DFT results

| formula | symmetry | method | result | experiment |
|---|---|---|---|---|
| CrPt₃ | I4/mmm | GGA-PBEsol | density of states within about 0.4 eV of the Fermi level 1.056 states/eV per atom; largest spin moment on one atom 2.443 μB | CrPt3 (Pm-3m): ordered moment 2.88 μB (for Cr, polarized neutron diffraction) |
| AuNa₂Ag | I4̄m2 | r²SCAN | density of states within about 0.4 eV of the Fermi level 0.272 states/eV per atom; highest zone-centre vibration of the computed cell 209.2 cm⁻¹ | - |